Simulation summary

According to HSE06, mercury niobium chloride (HgNbCl4) (P4/mcc) has a computed band gap with SOC of 0.00 eV.
Experimentally, TaTe2 (C2/m) has a band gap of 0 eV (metallic, no gap). According to HSE06, TaTe2 (tantalum ditelluride) (Pnma) has a computed band gap with SOC of 0.00 eV.